r2SCAN+U predicts that F5Fe4O3 (Imm2) has an energy above the convex hull of 37 meV/atom and a density ρ of 4.51 g/cm³.
r2SCAN+rVV10 with HSE06 band edges predicts that a Te-for-I substitution (Te_I) in GeI2La2 (R-3m) has a (0/1-) defect level above the top of the valence band of 0.05 eV and a (0/1-) defect level below the bottom of the conduction band of 0.65 eV.
r²SCAN predicts that B2MgO4 (Pbcn) has a K_0 of 72 GPa.
r²SCAN predicts that AgPS (Pnma) has a cell volume per atom of 20.7 A^3/atom.
r2SCAN+U gives FO4PW (C2/c) a calculated band-gap energy of 2.28 eV.
r²SCAN gives amorphous Si69Y31 oxide (remark: a learned potential made the glass) a DC dielectric constant of 7.810.
r²SCAN gives half-Heusler NiSbZn a plasma frequency ω_p of 6.8 eV, a Fermi-surface rms of the electron group velocity of 0.91 ×10⁶ m/s, a logarithmic average phonon frequency ω_log of 14 meV, a coupling-weighted RMS phonon energy of 17 meV, an electron-phonon coupling constant λ times mean square phonon energy of 92 meV² and a phonon energy ħω where cumulative λ(ω) reaches λ/2 of 16 meV.
r2SCAN+rVV10 predicts that Y4PtAsTe2 (P2/m) has an Y 4d orbital occupancy per atom of 2.0, a Pt 5d orbital occupancy per atom of 9.0, a centroid of the occupied Pt 5d PDOS (E_F = 0) of -3.65 eV, an As 4s orbital occupancy per atom of 1.5, a centroid of the occupied As 4s PDOS (E_F = 0) of -11.08 eV and an As 4p orbital occupancy per atom of 4.0.
r²SCAN gives Ga4InIr5 (P4/mmm) (remark: metallic, and in good metals electrons carry most of the heat) a ratio of bulk modulus to shear modulus of 2.92, a longitudinal sound velocity of 4.64 km s⁻¹, a v_t of 2.25 km s⁻¹, a mean sound speed of 2.53 km s⁻¹, a Debye characteristic temperature of 309 K and a glass limit of κ_lat of 0.86 W/(m K).
r2SCAN+rVV10 gives the (01-1) surface of As3H5O10 (P-1) (outermost layer half a plane of H, subsurface H and O) a calculated surface electronic gap of 4.18 eV.
r2SCAN+DMFT at 600 K with a fixed double counting, paramagnetic gives GaGeMn2Th (I4mm) (double counting: fixed, kelvin: 600) a DMFT-calculated electronic gap of the paramagnet of 0.0 eV, a largest PM-state long-lived site magnetic moment along one axis calculated with DMFT of 3.03 μB and a maximum instantaneous local moment along a single axis (DMFT) of 3.33 μB.
r²SCAN predicts that the (101) surface of BNiTa (Pnma) (spin polarization neglected) has a work function of 4.90 eV.
r²SCAN predicts that Se6SnTa3 (P63/mcm) has a mean Sn Bader volume of 25.9 Å³, a mean Ta Bader volume of 14.5 Å³ and a mean Se Bader volume of 28.0 Å³.
r²SCAN gives BaO6SrZr2 (Imm2) (uniaxial strain ∥ [100]: -1%) a largest O–ligand distance in the first coordination shell of 2.115 Å and a mean transverse strain ε_trans of 0.245 %.
r2SCAN+rVV10 with HSE06 band edges predicts that a bilayer with SnSe2 on top of GaSe has an E_c(SnSe2) - E_c(GaSe) of -1.67 eV.
HSE06 gives Sr4Sn2SbP3 (Cm) a cell volume per atom of 29.3 A^3/atom.
r2SCAN+rVV10 with HSE06 band edges gives a Sm-for-Cd substitution (Sm_Cd) in Cd8SeTe7 (F-43m) (16e site at (0.62, 0.62, 0.62), most favorable growth conditions for the defect) a formation energy ΔE_f with the Fermi level at the center of the bandgap of 1.27 eV.
r²SCAN gives Mn3Ni9Ga4 (Pm-3m) a shortest Ni–Ni distance of 2.44 Å, a closest Ni–Ga contact distance of 2.47 Å and a closest Mn–Ni contact distance of 2.50 Å.
r2SCAN+U gives Br6CeLa (P-6) a La 5d orbital occupancy per atom of 1.6, a La 4f orbital occupancy per atom of 0.2, a centroid of the occupied La 4f PDOS (E_VBM = 0) of -1.73 eV, a Ce 5d orbital occupancy per atom of 1.6, a Ce 4f orbital occupancy per atom of 1.2 and a centroid of the occupied Ce 4f PDOS (E_VBM = 0) of -0.15 eV.
PBEsol gives Al2MgSe4 (I-42m) an E_f of -0.93 eV per atom.
rSCAN gives Mo2N (P-31m) (remark: doubtful: it includes the strain energy of another functional's geometry) an E_f of -0.37 eV per atom. Experimentally, Mo2N (I41/amd) has a formation enthalpy of -81.9 kJ/mol (at 298 K, by combustion calorimetry).
r²SCAN predicts that EuF7Hf (P21) has a net magnetic moment μ of 0.67 μ_B/atom.
r2SCAN+rVV10 predicts that Au3FrS2 (P-3m1) has an average electron effective mass of 0.35 m_0.
rev-vdW-DF2 predicts that Al2MoTi3 (P-3m1) has a density of states within about 0.2 eV of the Fermi energy of 0.469 states/eV per atom.
r2SCAN+rVV10 predicts that Ag2SSnTe2 (Cmc21) has a centroid of the occupied Te 5s PDOS (E_VBM = 0) of -11.24 eV, a Te 5p orbital occupancy per atom of 4.5, a centroid of the occupied Te 5p PDOS (E_VBM = 0) of -2.58 eV, a S 3p orbital occupancy per atom of 4.7 and a centroid of the occupied S 3p PDOS (E_VBM = 0) of -4.07 eV.
r²SCAN gives InNiPr (P-62m) a spectral reflectance R(λ) at 450 nm of 53 %, a spectral reflectance R(λ) at 550 nm of 56 %, a spectral reflectance R(λ) at 633 nm of 58 % and a spectral reflectance R(λ) at 650 nm of 57 %.
G0W0 from r2SCAN (with r2SCAN's spin-orbit coupling added) predicts that Ba2CdTe3 (Pnma) has a smallest direct bandgap in single-shot GW (G₀W₀) with spin–orbit effects of 2.46 eV and a calculated G₀W₀+SOC gap difference E_g(direct) − E_g(fundamental) of 0.00 eV.
r²SCAN predicts that F6Fr2GaNa (R-3m) has an energy offset between the first and second valence bands of 0.00 eV.
r²SCAN predicts that a neutral missing Sn atom (Va_Sn) in SnV3 (Pm-3n) (at the Sn-rich extreme) (remark: ends as V on Sn's site beside a vacancy of V) has a change in total magnetic moment of 3.4 μB.
r²SCAN predicts that N2Sc3 (P-3m1) has a vibrational free energy at 50 K of 64 meV/atom, a vibrational free energy at 100 K of 63 meV/atom, a vibrational free energy at 200 K of 56 meV/atom, a vibrational free energy at 298 K of 42 meV/atom, a vibrational free energy at 600 K of -38 meV/atom and a vibrational free energy at 1000 K of -200 meV/atom.
PBEsol gives AgC2F2O6Rb5 (Pm) a cell volume per atom of 18.2 A^3/atom.
r²SCAN predicts that Pt8Te (I4/mmm) has a real permittivity ε′ at 633 nm of -18 and an imaginary part of the dielectric function at 633 nm of 30.